SevenNet-l3i5+D3(BJ) (machine-learned potential) predicts that TeAsI (space group P2_1/m, #11) has a volume of 31 Å³ per atom.
r2SCAN+rVV10 gives Ba2CuO2Cl (space group R-3m) a volume of 25 Å³ per atom. As measured, it has a volume of 24.99 Å³/atom (diffraction).
r2SCAN+rVV10 predicts that the copper osmium chloride CuOsCl6 (space group C2/m, #12) has a mean phonon frequency of 186 cm-1, a Debye temperature of the mean phonon frequency of 357 K, a widest phonon gap of 35 cm-1, a zero point energy of 34.7 meV/atom and an isochoric specific heat at 298 K of 0.394 J/(g K).
PBEsol gives Zr4RuPd intermetallic (space group P4/mmm, #123) a lowest optical phonon at the zone centre (negative if imaginary) of 77.26 cm⁻¹, a resistivity from phonons at 300 K (in the basal plane) of 24.60 μΩ cm, a resistivity from phonons at 300 K (along c) of 46.96 μΩ cm, an electron-phonon coupling constant λ of 0.526 and an electrons' mean free path at 300 K of 5.258 nm.